First-principles data

Crystal & Space group & System & experiment & Theory & Remark & Result \\
\hline
BaSiO3 & R-3m & - & BaSiO3 (P212121): refractive index 1.67 & DFT (r2SCAN) & - & lowest optical phonon at the zone centre (negative if imaginary) 110.9 cm⁻¹; mean electronic relative permittivity 3.664; long-wavelength refractive index (mean over directions) 1.914; birefringence (extraordinary less ordinary index) -0.020 \\
triclinic RbLiCuBr$_{4}$ & P$\bar{1}$, no. 2 & - & - & r2SCAN+U+rVV10 & - & field gradient Vzz (Rb) 1.85 ×10²¹ V/m²; field gradient's asymmetry (Rb) 0.27; quadrupole coupling size (Rb) 5.98 MHz; highest NQR line (Rb) 3.03 MHz; field gradient Vzz (Li) -0.081 ×10²¹ V/m²; field gradient's asymmetry (Li) 0.64 \\
2H-vanadium disulfide & - & two-dimensional crystal, 4L & - & rev-vdW-DF2 & - & magnetic moment 0.26 μB per atom \\
Mg2Si & Pnma & - & - & DFT (r2SCAN) & - & resistivity at 300 K of a square wire 8 nm wide in r2SCAN, with any correction for spin-orbit coupling 92.1 μΩ cm; Drude lifetime of the electrons at 300 K in r2SCAN, with any correction for spin-orbit coupling 17.1 fs; phonon-limited resistivity at 77 K by Ziman's formula 8.10 μΩ cm; plasma energy in r2SCAN, with any correction for spin-orbit coupling 2.19 eV; rise of the phonon-limited resistivity with temperature at 300 K in r2SCAN, with any correction for spin-orbit coupling 0.376 % per K; ratio of the highest to the lowest resistivity by direction in r2SCAN, with any correction for spin-orbit coupling 1.71 \\
monoclinic ordered Cs$_{0.5}$Rb$_{1.5}$NpTe$_{3}$ & C2/m, no. 12 & Np-237 Mossbauer data & - & r2SCAN+rVV10 & - & isomer shift against NpAl2 (Np) 9 mm/s \\
Rb2AmP4O12 & I-4 & - & - & DFT (r2SCAN) & - & nearest neighbours (P–O) 1.48 Å; nearest neighbours (Am–O) 2.56 Å; nearest neighbours (Rb–O) 2.88 Å \\
rhombohedral Cu$_{4}$SnP$_{10}$ & R3m, no. 160 & - & - & DFT (r2SCAN) & - & electron density of states mass 0.22 m_e; effective density of conduction states at 300 K 2.6e+18 per cm³; distance to the next conduction band 0.83 eV; hole mass 0.58 m_e; hole density of states mass 0.55 m_e; effective density of valence states at 300 K 1e+19 per cm³ \\
tetragonal SrMgGaSn$_{2}$ & I$\bar{4}$m2, no. 119 & - & - & DFT (r2SCAN) & - & states at Fermi level with spin-orbit coupling 0.32 per eV per atom \\
amorphous Ti$_{0.5}$Zr$_{0.5}$O$_{1.45}$N$_{0.36}$/GaN & - & - & - & DFT (r2SCAN) & a learned potential made the glass & insulator density 4.652 g/cm³; insulator's optical permittivity 5.665 \\
monoclinic BaIn$_{2}$O$_{4}$ & P2$_{1}$/m, no. 11 & K$_\text{Ba}$ center & - & DD-RSH-CAM & further charges may be stable & transition level above valence band (0/-1) 1.68 eV; transition level below conduction band (0/-1) 3.34 eV \\
cubic K$_{2}$FeNpO$_{6}$ & Fm$\bar{3}$m, no. 225 & - & - & r2SCAN+U & - & formation energy -2.23 eV per atom \\
orthorhombic TbCrB$_{4}$ & Pbam, no. 55 & - & - & DFT (r2SCAN) & - & net moment without 4f moments 0.00 μB per formula unit \\
tetragonal ZrFe$_{4}$Al$_{8}$ & I4/mmm, no. 139 & (101) surface plane, Al-terminated, with Fe$_{2}$Al$_{2}$ beneath and, on the other side, Al-terminated, with ZrFe$_{2}$Al$_{2}$ beneath & - & DFT (r2SCAN) & - & mean surface energy 1.94 J/m²; mean tensile surface stress averaged over directions 0.9 N/m \\
MoWSi4 & P4/nmm & +2% biaxial strain in the (001) plane & - & DFT (PBEsol) & - & density of states within about 0.4 eV of the Fermi level 0.117 states/eV per atom; energy relative to the unstrained cell 16.33 meV/atom; mean in-plane stress, positive in tension 9.597 GPa \\
hexagonal Pd$_{5}$In & P$\bar{6}$m2, no. 187 & at the lattice parameters of Ag$_{5}$In & - & r2SCAN+SOC & - & density of states within about 0.2 eV of the Fermi level 1.549 states/eV per atom \\
double perovskite Ca$_{3}$OsO$_{6}$ & - & - & - & DFT (r2SCAN) & - & electrons per atom (filled shells, Os 5d) 5.0; band centre from the valence band top (filled shells, Os 5d) -5.30 eV; electrons per atom (filled shells, O 2p) 5.1; band centre from the valence band top (filled shells, O 2p) -3.39 eV \\
tetragonal TiPtCuZn & I$\bar{4}$m2, no. 119 & - & - & DFT (PBEsol) & - & lowest optical phonon at the zone centre (negative if imaginary) 106.2 cm⁻¹ \\
cubic NiGaSn & F$\bar{4}$3m, no. 216 & - & - & DFT (r2SCAN) & - & interband ε2 (3 eV) 10; interband ε2 (5 eV) 8.8 \\
monoclinic PbFe(TeO$_{3}$)$_{2}$ & C2/c, no. 15 & - & - & hybrid DFT (HSE06) & - & sizes of the largest moments within atomic spheres (Fe) 3.33 μB \\
Ba5Al & C2/m & - & - & DFT (r2SCAN) & - & formation energy -0.06 eV per atom \\
Cs5SnBi2P & Pnma & - & - & Boltzmann equation in r2SCAN+rVV10 & - & share of the lattice thermal conductivity that is tunnelling between modes at 300 K by the Boltzmann equation in r2SCAN 52.22 %; ratio of the best direction's lattice thermal conductivity to the worst's at 300 K by the Boltzmann equation in r2SCAN 1.45; lattice thermal conductivity in its worst direction at 300 K by the Boltzmann equation in r2SCAN 0.16 W/(m K); mean width of the phonons, as a share of their frequency, at 300 K by the Boltzmann equation in r2SCAN 7.68 %; mean lattice thermal conductivity in r2SCAN with dispersion forces at 300 K 0.20 W/(m K) \\
Y2OS2 & P21/c & (10-2) surface, ending in S over Y, from the bulk band edges & - & DFT (r2SCAN) & - & surface electron affinity 2.83 eV \\
Bi$_{2}$Se$_{3}$(0001) on Ag$_{5}$SbS$_{4}$(110) & - & - & - & r2SCAN+rVV10 & - & work of separation 0.25 J/m²; shortest distance across 2.80 Å; interface dipole -0.06 eV \\
Sr4Ta2PN5 & C2/c & far pair & - & MS-B86bl & doubtful: it includes the strain energy of another functional's geometry & interaction energy of the pair (negative for attraction) -0.450 eV \\
AgCd2GaSe4 & I-42m & In on Cd's site & - & r2SCAN+rVV10 with HSE06 band edges & - & transition level above valence band (+1/0) 1.43 eV; transition level below conduction band (+1/0) 0.01 eV \\
rhombohedral CoCu & R$\bar{3}$m, no. 166 & Au$_\text{Cu}$ center (next to 3 Co and 9 Cu), Au doping level: 25% & - & MS-PBEl & - & density of states within about 0.4 eV of the Fermi level 0.637 states/eV per atom; spin polarisation near the Fermi level -53.34 %; net spin moment of the cell 7.084 μB; largest spin moment on one atom 1.864 μB \\
tetragonal CaSc$_{3}$Pd$_{4}$ & P4/mmm, no. 123 & - & - & DFT (r2SCAN) & - & width of hyperbolic range 0.00 eV; mean interband ε2 from 800 to 2500 nm 27 \\
LaRh2B2C & I4/mmm & - & - & DFT (r2SCAN) & - & permittivity at 633 nm (ε1) 5.4; permittivity at 633 nm (ε2) 18 \\
amorphous Si$_{0.89}$Ti$_{0.11}$O$_{x}$ & - & - & - & DFT (r2SCAN) & a learned potential made the glass & static dielectric constant 4.398 \\
trigonal WSeS (tungsten sulfoselenide) & P$\bar{3}$m1, no. 164 & positive charge carriers (holes) & - & HSE06 + spin-orbit coupling & - & Seebeck coefficient at 900 K (doping 1e+18 per cm³) 593 μV/K; Seebeck coefficient at 900 K (doping 1e+19 per cm³) 398 μV/K; Seebeck coefficient at 900 K (doping 1e+20 per cm³) 210 μV/K; Seebeck coefficient at 900 K (doping 1e+21 per cm³) 88 μV/K \\
Ca3WO6 & P21/c & +1.5% biaxial strain in the (100) plane & unstrained Ca3WO6 (P21/c): volume 12.91 Å³/atom (diffraction) & DFT (r2SCAN) & - & volume 13.2 Å³ per atom \\
Sr2Mn(BO3)2 & R-3m & - & - & r2SCAN + spin-orbit coupling & - & magnetic anisotropy constant 0.020 MJ/m³ \\